DFT results

compound & space group & case & functional & remark & average electron effective mass [m₀] & measured \\
\hline
W2Mo2S3Se5 & Cm, no. 8 & - & GFN1-xTB (tight binding) & - & 0.80 & - \\
wurtzite ZnO & P63mc & +3.6% biaxial strain in the (0001) plane, other dimensions held & LDA & - & 0.13 & unstrained ZnO (P63mc): electron mass 0.27 m_e (mean value) \\
RbLaHf2O6 & Amm2, no. 38 & - & PBE & - & 0.74 & - \\
hexagonal Li3P & P6_3/mmc, no. 194 & - & PBEsol & - & 0.29 & - \\
NaCaYSe3 & Imm2, no. 44 & - & r2SCAN+rVV10 & - & 0.44 & - \\
GaAlN2 & R3m, no. 160 & - & PBEsol+SOC & - & 0.22 & - \\
GaBNP & P3m1 & +3% biaxial strain in the (0001) plane & PBEsol & doubtful: the gap is so narrow that the bands may be inverted & 0.23 & - \\
Sc2InN3 & P-3m1, no. 164 & external pressure of 4.5 GPa & PBE & - & 0.52 & - \\
zincblende InP & F-43m, no. 216 & ε_[111] = -2.4%, uniaxial & PBE & - & 0.04 & unstrained InP (zincblende, F-43m): electron mass 0.077 m_e (300 K) \\
Pb2HfTiO6 & Pmm2, no. 25 & - & PBE & doubtful & 1.20 & - \\
2H-SnS2 & P-3m1 & -1% biaxial strain in the (0001) plane & PBE+rVV10L & - & 0.42 & - \\
TlBa2TaO6 & Fm-3m, no. 225 & - & r2SCAN & - & 0.37 & - \\
3C-GaP & - & - & PBEsol & - & 0.31 & electron mass 0.25 m_e (n-type, cyclotron mass, B along [100], pulsed-field cyclotron resonance) \\
Cd7S3Se2Te2 & Imm2, no. 44 & (010) biaxial strain, ε = +1% & PBE+D3(BJ) & - & 0.07 & - \\
calcite CaCO3 & R-3c, no. 167 & - & LDA & - & 1.68 & - \\
zinc-blende GaAs & F-43m & +3% uniaxial strain along [001] & PBE & doubtful: the gap is so narrow that the bands may be inverted & 0.02 & unstrained GaAs (zinc blende, F-43m): electron mass 0.067 m_e (literature value) \\
AsTeI & P3m1 & - & r2SCAN+rVV10 & - & 0.54 & - \\
cubic BAs & F-43m & +1.6% biaxial strain in the (111) plane & PBE & - & 0.30 & - \\
3R-AgFeO2 & - & - & r2SCAN & - & 1.51 & - \\
GaBP2 & P-4m2, no. 115 & - & PBE & - & 0.26 & - \\
cristobalite-type BPO4 & I-4 & +3% biaxial strain in the (100) plane & PBE & - & 0.58 & - \\
ScCuS2 & P3m1, no. 156 & - & LDA & - & 0.62 & - \\
BN & Fmm2, no. 42 & - & GFN1-xTB (tight binding) & - & 0.95 & - \\
CrTe2I & Cmcm, no. 63 & - & r2SCAN+rVV10 & - & 0.79 & - \\